First-principles data

Pb on Bi's site in Bi3O4I in P4/mmm was studied in r²SCAN+rVV10, against HSE06's band edges, where its donor level below the CBM equals 0.96 eV, its dopant acceptor level above the VBM equals 1.46 eV and its deepest defect level measured from the nearest band edge equals 0.96 eV.
Within r²SCAN+D4, ikunolite (Bi4S3) in R-3m is found to have a density ρ of 7.66 g/cm3, a formation energy ΔE<sub>cp</sub> relative to the most competing phases of 41 meV atom⁻¹ and an electronic density of states at the Fermi level N(E<sub>F</sub>) of 0.12 per eV per atom. Experiment gives Bi4S3 (R-3m) a density of 7.97 g/cm³ (ikunolite, natural mineral, about 8% of S replaced by Se, X-ray cell).
hexagonal Ag<sub>3</sub>InGa<sub>3</sub> in P6<sub>3</sub>/mmc was studied in r2SCAN, where its volume per atom equals 19.6 Å3/atom.
hexagonal MgIrGa in P-6m2 was studied in r2SCAN, where its unscreened plasma energy of the conduction electrons equals 6.52 eV, its lowest unscreened intraband plasma energy over electric-field directions equals 3.79 eV, its lowest plasmon excitation energy equals 15.87 eV, its solar absorptance at zero transmittance equals 43 %, its daylight transmittance of a 10 nm film equals 27 % and its width of the hyperbolic frequency range equals 0.17 eV.
tetragonal NbCo<sub>2</sub>B<sub>2</sub> in I4/mmm was studied in r2SCAN, where its E<sub>f</sub> equals -0.48 eV/atom.
Within r2SCAN, the tetragonal K<sub>2</sub>AlF<sub>5</sub>(100) surface in P4/mmm is found to have a surface ionization potential (IP) of 6.07 eV.
Within r2SCAN, MgInF6 in Fm-3m is found to have a F magnetic moment of 0.16 μB.
Within r2SCAN, L21 TbPd2Sn is found to have a CIELAB lightness of 76, a color coordinate a* of -5, a yellowness (b*) of 29 and a C* of 29.
tetragonal ZnGaAlTe<sub>4</sub> in I-4 was studied in r²SCAN+rVV10 and r²SCAN, where its mean LO phonon frequency ω<sub>LO</sub> equals 27 meV.
Na2NpSbTe4 in P2/m was studied in r²SCAN+rVV10, where its shortest Sb–Te distance equals 3.10 Å, its shortest Np–Te distance equals 3.15 Å and its shortest Na–Te distance equals 3.20 Å.
Within r2SCAN, Sr2MnRh4Sb3 in P-4m2 is found to have a density ρ of 7.88 g/cm3.
Within HSE06, trigonal HgIn<sub>2</sub>S<sub>2</sub> in P-3m1 is found to have a calculated band gap of 0.96 eV.
Within HSE06, orthorhombic ZnNiPtO<sub>4</sub> in Imma is found to have a largest magnitude of the magnetisation integrated over one Ni-centred atomic sphere of 1.70 μB.
Within HISS, TiZrCrMo3 in R3m is found to have a lowest optical-branch frequency at the BZ center (negative for an imaginary mode) of 174.7 1/cm.
the monoclinic Ca<sub>8</sub>RhAg<sub>2</sub>(100) surface in C2/m (thickness t = 8.7 Å) was studied in PBEsol, where its specific surface energy equals 0.66 J m⁻².
Within r²SCAN+U, tetragonal Li<sub>2</sub>VF<sub>6</sub> in P4<sub>2</sub>/mnm is found to have a volume per atom of 10.3 Å3/atom.
orthorhombic Nb<sub>3</sub>MoIr<sub>4</sub> in Pmmm was studied in r2SCAN, where its density of states at the Fermi level equals 0.71 per eV per atom.
Within r2SCAN, the orthorhombic BaRh<sub>2</sub>Ga<sub>2</sub>(110) surface in Fddd is found to have a specific surface energy of 1.05 J m⁻².
the tetragonal NdCuOTe(102) surface in P4/nmm was studied in r²SCAN+rVV10 (remark: 4f levels left out), where its surface ionization potential (IP) equals 3.76 eV.
Within PBEsol, monoclinic Cr<sub>4</sub>Mo<sub>3</sub> in C2/m is found to have an electronic density of states near the Fermi level (within about 0.2 eV) of 0.751 states/eV per atom.
Within r²SCAN+rVV10, monoclinic Pb<sub>2</sub>InBr<sub>5</sub> in P2<sub>1</sub>/c is found to have an E<sub>f</sub> of -0.98 eV/atom.
Within r2SCAN, tetragonal SrScMg<sub>2</sub> in P4/mmm is found to have a Sr-4d N(E<sub>F</sub>) per eV per Sr atom of 1.02 and a Sc-3d N(E<sub>F</sub>) per eV per Sc atom of 1.27.
Within r2SCAN, hexagonal Au<sub>5</sub>Sb in P-62m is found to have a (ρλ)_max (worst transport axis) of 15.3 ×10⁻¹⁶ Ω m².
monoclinic MgTiV(PO<sub>4</sub>)<sub>3</sub> in Cc was studied in r²SCAN+U, where its calculated band gap equals 1.35 eV.
Within r²SCAN+rVV10, monoclinic C<sub>9</sub>H<sub>8</sub>N<sub>3</sub>O<sub>5</sub>SV in P2<sub>1</sub>/m is found to have a distance to the convex hull of 257 meV atom⁻¹, a cohesive energy of 5.09 eV/atom and a density ρ of 1.93 g/cm3.
Within r²SCAN+rVV10, C9H6N12S4Zn4 in R3m is found to have a high-frequency edge of the phonon DOS of 3251 1/cm, a phonon band center of 792 1/cm, a Debye temperature θ<sub>D</sub> from the average phonon frequency of 1520 K, a maximum phonon gap width Δω<sub>max</sub> of 1075 1/cm, a zero-point energy correction of 147.3 meV atom⁻¹ and a specific heat c<sub>v</sub> at 298 K of 0.694 kJ/(kg K).
Within r²SCAN with HSE06 band edges, the H interstitial in triclinic NaPr(SeO<sub>4</sub>)<sub>2</sub> in P-1 (chemical potential limit: equilibrium with host decomposition phases) is found to have a defect formation energy at mid-gap of 0.82 eV.
Within r2SCAN, Ti6GaSi in P-6m2 is found to have a K<sub>0</sub> of 133 GPa.
Within rigid-ion Morse (force field), SrSiO3 in Pm-3m (-1.5% biaxial strain in the (001) plane) is found to have a volume per atom of 10.4 Å3/atom. As measured, unstrained SrSiO3 (C2/c) has a volume of 14.87 Å³/atom (293 K, diffraction).
Within r2SCAN, orthorhombic CoNiCu<sub>3</sub> in Imm2 is found to have a magnetic moment of 0.43 μB/atom.
Ca3MgSc3Te8 in R-3m was studied in r²SCAN+rVV10, where its G equals 29.8 GPa, its Young's modulus E equals 73.9 GPa, its transverse contraction ratio equals 0.24, its density ρ equals 4.85 g/cm3, its bulk modulus equals 47.2 GPa and its universal anisotropy factor A<sub>U</sub> equals 0.73.
Within r2SCAN, tetragonal VFe<sub>4</sub>Co in P4/mmm is found to have a G of 95 GPa and a Young's modulus E of 240 GPa.